Computed values

* Mg2NiGa2 in C2/m: DFT-r2SCAN V/N 17.0 Å3/atom
* Sr2MgNi4Ge3 in P-4m2: DFT-r2SCAN real part of the dielectric function at 633 nm -6.6, dielectric loss factor ε″ at 633 nm wavelength 12
* CaY2S4 in Pnma: DFT-r2SCAN frequency of the strongest IR mode 192 cm^-1, intensity of the strongest IR band 528 km/mol, sum of IR intensities 3806 km/mol, maximum polar-mode LO frequency ω_LO 353 cm^-1
* PrCoO3 in Cmcm: r²SCAN+U V/N 14.7 Å3/atom; vs experiment: PrCoO3 (Pm-3m): volume = 10.80 Å³/atom (diffraction)